Simulation summary

[HSE06] BiO2 (C2/c): calculated smallest direct band-gap energy Eg,dir = 2.40 eV, calculated band-gap energy (incl. SOC) = 2.33 eV [lab value: band gap = 2.0 eV (powder), optical gap = 2.0 eV (at an unstated temperature)]
[r2SCAN] NdZnGa3(110) surface (I4mm): γ_surf = 0.87 J/m2
[HSE06] 4H-NbSe2 (P-6m2): largest sphere-integrated Nb moment magnitude = 0.59 Bohr magnetons
[r2SCAN] Zr2Pd3 (I4/mmm): partial DOS of Zr 4d states at EF per eV and Zr atom = 0.87, partial DOS of Pd 4d states at EF per eV and Pd atom = 0.18